Li₂VIO₇ in P1 by r2SCAN+U => mean atomic volume 11.4 A^3/atom
LiF (lithium fluoride) by PBE0 => mean atomic volume 8.1 A^3/atom [lab value: volume = 8.17 Å³/atom (diffraction)]
LaBrCl2 in P21/m by r2SCAN+rVV10 => mean atomic volume 27.7 A^3/atom
GeSi₃ in P4̄m2, (110) plane strained biaxially by +1.2% by PET-OMAD-S (machine-learned potential) => mean atomic volume 20.9 A^3/atom
cuprite (copper(I) oxide), (001) plane strained biaxially by -1.5% by PET-OMAD-S+D3(BJ) (machine-learned potential) => mean atomic volume 12.2 A^3/atom [lab value: unstrained Cu2O (Pn-3m): volume = 12.97 Å³/atom (diffraction)]
CsNaBi₂O₄ in C2 by HSEsol => mean atomic volume 20.5 A^3/atom
YSe in P-6m2 by r²SCAN => mean atomic volume 24.6 A^3/atom [lab value: YSe (Fm-3m): volume = 23.76 Å³/atom (diffraction)]
WNb₂CN₂ in P6̄m2 by r²SCAN => mean atomic volume 10.8 A^3/atom
CaMg₂Bi₂ in P3̄m1 by WC => mean atomic volume 29.8 A^3/atom [lab value: volume = 29.57 Å³/atom (173 K, diffraction)]
TiNbB₂ in Amm2 by r²SCAN => mean atomic volume 11.0 A^3/atom
Sr₃NiO₅ in I4/mcm by r²SCAN => mean atomic volume 14.5 A^3/atom
IrCuBe2 in P4/mmm by r²SCAN => mean atomic volume 10.4 A^3/atom
Li₂MgZrS₄ in C2/m by r²SCAN => mean atomic volume 17.8 A^3/atom
antiperovskite Na₃HTe by r2SCAN+rVV10 => mean atomic volume 20.7 A^3/atom
B1 yttrium monosulfide, under uniaxial strain of +2% in the [110] direction by PET-OMat-S (machine-learned potential) => mean atomic volume 21.2 A^3/atom [lab value: unstrained YS (Fm-3m): volume = 20.65 Å³/atom (diffraction)]
SbCH₃Cl₂ in P2₁/m by r2SCAN+rVV10 => mean atomic volume 17.4 A^3/atom